Calculated properties

perite BiPbO2Cl
functional: hybrid DFT (HSE06)
average volume per atom: 19.9 Å³/atom
experimental value: volume = 19.49 Å³/atom (diffraction)

Ti2VB6 (space group R-3m)
functional: PET-OMAD-S (machine-learned potential)
heat of formation: -1.02 eV per atom

AlCsSeI2 (space group Immm, No. 71)
functional: DD-r2SCANH with spin-orbit coupling
DD-r2SCANH minimum direct gap minus fundamental gap: 0.00 eV

thallium indium gallium selenide (TlIn2GaSe4) (space group I222, No. 23)
functional: r2SCAN with spin-orbit coupling
electronic band gap (r2SCAN meta-GGA, SOC included): 0.31 eV
r2SCAN topological gap: 0.00 eV

cubic strontium titanium trioxide (space group Pm-3m, No. 221), +2% uniaxial strain along [110]
functional: DFT-PBE
E_strained − E_unstrained: 3.791 meV/atom
longitudinal stress in uniaxial tension (+) or compression (−): 5.200 GPa

ordered Ta0.5Nb0.5WS4 (space group Pmm2, No. 25), neutral sulfur-site vacancy, S-rich
functional: r2SCAN+rVV10
E_f: 3.06 eV

antifluorite Be2B (space group Fm-3m)
functional: DFT-PBEsol
net spin moment: 0.00 Bohr magnetons per atom

magnesium hafnium fluoride (MgHfF6) (space group R-3, No. 148)
functional: DFT (r2SCAN)
remark: without LO-TO splitting
highest-frequency Γ mode without LO–TO splitting: 659 cm-1

MgTeO3·6H2O (space group R3, No. 146)
functional: r2SCAN+D3
average volume per atom: 8.8 Å³/atom

copper scandium selenide (CuScSe2) (space group C2/m, No. 12), hydrogen interstitial
functional: r2SCAN, against HSE06's band edges
donor level below the CBM: 0.69 eV
acceptor level of interstitial hydrogen above the valence-band maximum: 0.85 eV
distance of the deepest charge transition level from the closer band edge: 0.69 eV

calcium-intercalated graphite (CaC6)
functional: PBEsol, quasi-harmonic to first order
PBEsol coefficient of linear thermal expansion (CLTE) at 300 K, averaged over the three axes: 6.2 ppm/K
DFT-PBEsol average linear TEC in the range 300–1000 K: 7.8 ppm/K
PBEsol Grüneisen parameter γ at 300 K: 1.02

lithium bismuth oxide (Li5BiO4) (space group P21/m, No. 11)
functional: DFT (r2SCAN)
heat of formation: -1.79 eV per atom

SrYIr4 (space group F-43m)
functional: PBEsol with the coupling to phonons
Sommerfeld coefficient: 39.43 mJ/(mol K²)

KFeCl3 (space group Pnma)
functional: r2SCAN+U+rVV10
D_calc: 2.89 g/cm³
energy relative to the most stable decomposition products: -33 meV/atom

lead titanium technetium oxide (Pb2TiTcO6) (space group Pnc2, No. 30)
functional: r2SCAN+U
calculated energy gap: 1.34 eV

Ca3GeSe4 (space group Pmn21, No. 31)
functional: r2SCAN+rVV10
D_calc: 4.20 g/cm³
energy relative to the most stable decomposition products: 34 meV/atom
atomization energy per atom: 4.47 eV per atom

hafnium titanium nitride (HfTi5N6) (space group P-6m2, No. 187)
functional: DFT-PBE
density of states N(E) averaged over approximately E_F ± 0.4 eV: 0.373 states/eV per atom

NaKTeO3 (space group P-3, No. 147)
functional: an independent-particle absorption spectrum (r2SCAN, shifted to HSE06's gap)
remark: by direct transitions alone, 0.13 eV above the indirect gap
optical absorption edge taken at α = 1 μm⁻¹: 4.75 eV

ZnNaGeF7 (space group Ima2, No. 46)
functional: hybrid DFT (HSE06)
average volume per atom: 14.3 Å³/atom

Re-Mn-Ir compound ReMn6Ir6 (space group I4/mmm, No. 139), double counting: fixed, kelvin: 600
functional: PBEsol+DMFT at 600 K with a fixed double counting, paramagnetic
E_g (DMFT, paramagnetic): 0.0 eV
maximum single-axis long-lived local moment of the paramagnetic phase from DMFT: 3.4 μ_B
largest equal-time local moment ⟨m_z²⟩^(1/2) from dynamical mean-field theory (DMFT): 3.60 μ_B

Ni-Ga compound Ni2Ga3 (space group P-3m1, No. 164), +2% biaxial strain in the (0001) plane, other dimensions held
functional: PET-OMAD-S (machine-learned potential)
E_strained − E_unstrained: 9.536 meV/atom
mean in-plane stress σ_∥ (positive = tensile): 5.325 GPa

Cd5Hg2S6Cl2 (space group Imm2, No. 44)
functional: r2SCAN+rVV10
D_calc: 5.22 g/cm³
atomization energy per atom: 2.65 eV per atom

PdRa2TeO6 (space group C2/m, No. 12)
functional: DFT (r2SCAN)
net spin moment: 0.00 Bohr magnetons per atom

OsSbTe (space group P21/c)
functional: DFT (r2SCAN)
heat of formation: -0.14 eV per atom

ordered SnS1.75Se0.25 (space group Cm, No. 8), nanosheet, 1 layer
functional: PBE+D3(BJ)
energy of cleavage: 0.33 J m-2

tantalum vanadium carbide (Ta3VC4) (space group R-3m, No. 166)
functional: DFT (r2SCAN)
average volume per atom: 10.6 Å³/atom

rock-salt magnesium monosulfide (space group Fm-3m, No. 225)
functional: DFT-PBEsol
static dielectric constant: 14.8
experimental value: static permittivity = 11 (rock salt)

Zr4GeAs7 (space group Pm)
functional: PET-MAD-S 1.6 (machine-learned potential)
Hill-averaged shear modulus G_H: 63.07 GPa
Hill-averaged Young's modulus: 157.1 GPa
ν_VRH: 0.245
aggregate compressional wave velocity V_P: 5.200 km/s
polycrystalline transverse sound velocity: 3.021 km/s
elastic-constant Debye temperature T_D: 372.3 K

SnSrGeSe4 (space group Ama2, No. 40)
functional: at 0 K, r2SCAN+rVV10
largest component of the clamped Pockels tensor: 26.03 pm/V
clamped n³r along the optimal direction: 551.3 pm/V
largest clamped electro-optic figure of merit n³r/ε with ε along the field: 25.94 pm/V

Sr2GeTcO6 (space group P4/mmm, No. 123)
functional: DFT (r2SCAN)
D_calc: 6.24 g/cm³
energy relative to the most stable decomposition products: 55 meV/atom
atomization energy per atom: 5.50 eV per atom
Fermi-level density of states: 0.01 per eV per atom

lithium fluoride (LiF), at 5 GPa
functional: PET-OMAD-S (machine-learned potential)
Hill-averaged shear modulus G_H: 60.90 GPa
Hill-averaged Young's modulus: 148.1 GPa
elastic constant C11: 166.3 GPa
elastic constant C12: 47.34 GPa
elastic constant C44: 61.87 GPa
ν_VRH: 0.216
experimental value: LiF (Fm-3m) at ambient pressure: Young's modulus = 110 GPa, C11 = 114 GPa (single crystal, 298 K, adiabatic), Poisson's ratio = 0.225; LiF (NaCl type, Fm-3m) at ambient pressure: C44 = 62.8 GPa (single crystal); LiF (cubic, Fm-3m) at ambient pressure: C12 = 45.6 GPa (single crystal, 298 K); LiF (rock salt, Fm-3m) at ambient pressure: shear modulus = 48.98 GPa (298 K, adiabatic, Hill average from single-crystal constants, ultrasonic pulse)

strontium manganese oxide (Sr2Mn2O5) (space group Pbam, No. 55), spins alternating (100) planes
functional: DFT (r2SCAN)
remark: doubtful: it includes the strain energy of another functional's geometry
total energy relative to the ferromagnetically initialized calculation: 27.18 meV per Mn atom